Task: estimate the PBEsol result for Fe$_3$Co$_2$ (C2/m) (+2.4% biaxial strain in the (001) plane, other dimensions held).
Answer: average DOS within approximately ±0.2 eV of the Fermi level 0.788 states/eV per atom, electron spin polarization in an energy window around E$_F$ -57.44 %, maximum local spin moment 2.634 Bohr magnetons, energy relative to the unstrained structure 19.46 meV atom⁻¹ and half-trace of the in-plane stress tensor (compression negative) 11.18 GPa

Task: estimate the r2SCAN+rVV10 shifted to the HSE06 gap result for SrNaRbBr$_4$ (P2$_1$/m).
Answer: static index of refraction (electronic only) 1.67, high-frequency dielectric constant ε$_∞$ 2.79, RI at 589 nm 1.70, double refraction at long wavelengths 0.020, birefringence value (Δn) at λ = 589 nm 0.021 and V$_d$ 35

Q: What does HSE06 give for Cr migration by the interstitial mechanism in SiC (3C, charge +1, unpaired electrons: 5) (remark: this method missed its lab check)?
A: The 3D migration barrier is 2.90 eV.

Q: What does r2SCAN with HSE06 band edges give for interstitial H in BaNdGaO4 (P212121) (in the growth that favours it most)?
A: The defect formation energy of the +1 charge state for E$_F$ at the valence band edge is -1.70 eV and the defect formation energy of the -1 charge state for E$_F$ at the valence band edge is 4.77 eV.

Q: What does r2SCAN+U give for VCa$_2$O$_4$ (Pbam)?
A: The effective mass of electrons along the crystallographic c axis is 3.9 m_0 and the effective electron mass in the b direction is 22 m_0.

Task: estimate the r²SCAN result for Ag$_4$Ca$_2$Sr$_3$ (C2/m).
Answer: interband ε$_2$ at 3 eV 2.6 and interband ε$_2$ at 5 eV 2.7

Task: estimate the r2SCAN+rVV10 shifted to the HSE06 gap result for C$_2$H$_8$Mn$_2$N$_2$Se$_2$ (Pbca).
Answer: refractive index n along [100] at λ = 589 nm 2.06, RI at 589 nm (along b) 1.96 and refractive index for 589 nm light polarised parallel to the c-axis 2.05

Task: estimate the r²SCAN result for pyrochlore ytterbium pyrogermanate.
Answer: total magnetic moment per atom 0.2 Bohr magnetons per atom

Task: estimate the LDA result for In$_4$Mg$_6$Ca (P-6m2).
Answer: average DOS within approximately ±0.4 eV of the Fermi level 0.359 states/eV per atom

Q: What does r2SCAN+rVV10 give for beta-tin(II) sulfide (Cmcm)?
A: The valence-band density-of-states effective mass is 0.28 m_0, the valence band effective density of states N$_v$ at 300 K is 3.7e+18 per cm³ and the energy offset between the first and second valence bands is 1.37 eV.

Q: What does HSE06 give for InCuI$_4$ (I-4)?
A: The theoretical bandgap is 2.4 eV.

Task: estimate the HISS result for Zn$_4$Ag$_4$ScYSr$_2$ (C2/m).
Answer: theoretical bandgap 0.0 eV

Q: What does r2SCAN+rVV10 give for Ba3CaBi6Se13 (P21/m)?
A: The shortest Bi–Se distance is 2.71 angstrom, the shortest Ca–Se distance is 2.95 angstrom and the shortest Ba–Se distance is 3.27 angstrom.

Task: estimate the r²SCAN result for CuPd$_2$Ti (Pmmn).
Answer: λ at the reflectance dip 460 nm and reflectance at the dip minimum 52 %

Q: What does HSE06 give for the (101) surface of GaInAg$_2$Se$_4$ (I-4) (Se termination above In, from the bulk band edges)?
A: The VBM depth below vacuum is 6.0 eV.

Q: What does r²SCAN give for Fe$_7$Ta$_2$ (Fmmm)?
A: The Ta 5d PDOS at E$_F$ (states/eV/Ta atom) is 0.49 and the Fe 3d PDOS at E$_F$ (states/eV/Fe atom) is 0.41.

Task: estimate the r²SCAN result for chalcopyrite CdSnP2 (I-42d).
Answer: r2SCAN-calculated ε$_{inf}$ 10.70
In the lab, it shows an electronic permittivity of 10 (chalcopyrite).

Task: estimate the HSE06 result for β-B2O3 (Cmc21).
Answer: theoretical bandgap 10.6 eV
Experiment gives B2O3 (amorphous) an optical gap of 7.2 eV.

Q: What does r2SCAN+rVV10 with HSE06 band edges give for InN (11-20) contacted by BaNb$_7$O$_9$ (001) (remark: this method failed a lab check: a barrier's change between two metals on one substrate)?
A: The Schottky barrier height for electrons is -1.13 eV and the Schottky barrier height for holes is 1.82 eV.

Task: estimate the r²SCAN result for CuAu-ordered GaAlN2 (P-4m2) (at 600 K).
Answer: κ$_L$ ∥ a (within one 100 nm grain) 34 W/m-K, κ$_L$ along b in a single 100 nm grain 34 W/m-K and intragranular κ$_{lat}$ along the c axis (grain size 100 nm) 19 W/m-K

Q: What does r2SCAN+D3(BJ) give for C$_7$H$_3$ClN$_2$O$_2$ (P-1)?
A: The mean atomic volume is 12 Å^3/atom.
Experiment gives it a volume of 12.91 Å³/atom (294 K, diffraction).

Q: What does r2SCAN+rVV10 give for CsAlP2Se3S4 (C2)?
A: The ΔE$_{hull}$ is 2 meV atom⁻¹, the E$_{coh}$ per atom is 3.60 eV atom⁻¹ and the ρ$_{calc}$ is 3.31 g/cm3.

Task: estimate the HSE06 + spin-orbit coupling result for Ga$_{0.3125}$In$_{0.6875}$As/In$_{0.25}$Ga$_{0.75}$As$_{0.625}$Sb$_{0.375}$ (substrate: In$_{0.625}$Al$_{0.375}$As(001)).
Answer: electron barrier from Ga0.3125In0.6875As into In0.25Ga0.75As0.625Sb0.375 0.337 eV, hole barrier from Ga0.3125In0.6875As into In0.25Ga0.75As0.625Sb0.375 -0.321 eV, theoretical band gap of Ga0.3125In0.6875As 0.464 eV and theoretical band gap of In$_{0.25}$Ga$_{0.75}$As$_{0.625}$Sb$_{0.375}$ 0.480 eV

Q: What does r2SCAN+rVV10 with HSE06 band edges give for a WTeSe/WTe$_2$ van der Waals heterostructure?
A: The electron barrier from WTe$_2$ into WTeSe is -0.274 eV.